{"formula": "B2 NiAl", "sg": "Pm-3m", "xc": "MEAM (force field)", "mean atomic volume [Å³/atom]": 11.9, "experiment": "volume 11.96 Å³/atom (diffraction)"}
{"formula": "rock-salt HfN", "sg": "Fm-3m", "case": "+1.6% uniaxial strain along [110], other dimensions held", "xc": "r2SCAN", "average DOS within approximately ±0.2 eV of the Fermi level [states/eV per atom]": 0.302, "average Fermi velocity [10⁵ m/s]": 10.91, "directionally averaged bare plasma frequency [eV]": 9.212, "orientationally averaged ρλ figure of merit [10⁻¹⁶ Ω m²]": 6.627, "strain energy per atom [meV/atom]": 4.444, "uniaxial normal stress (compression negative) [GPa]": 7.414, "experiment": "HfN (Fm-3m): plasma energy 8.01 eV (film, 295 K, Drude-Lorentz fit to published optical spectra)"}
{"formula": "USiO₄", "sg": "I4₁/amd", "xc": "r2SCAN+U", "calculated energy band gap [eV]": 1.68}
{"formula": "La2Al3Ge4", "sg": "Cmce", "case": "interstitial H", "xc": "r2SCAN", "single-atom hydrogen binding energy in the host [eV]": -0.54, "relaxation volume Ω_rel of an interstitial hydrogen atom [Å^3]": 3.5, "change in total cell magnetisation on addition of one hydrogen atom [μB]": 0.00}
{"formula": "LiCoCl₄", "sg": "P2/c", "xc": "r2SCAN+rVV10", "net spin moment [μ_B/atom]": 0.00}
{"formula": "Ti₂AlN", "sg": "P6₃/mmc", "case": "(112̄0) face, 6.0 Å film", "xc": "PBE", "work function Φ [eV]": 3.32}
{"formula": "RbLiCd₃S₄", "sg": "R3m", "xc": "HSE06", "calculated energy band gap [eV]": 2.36}
{"formula": "MgSiS₃", "sg": "R3̄", "xc": "LDA", "m_e* [m_0]": 0.47}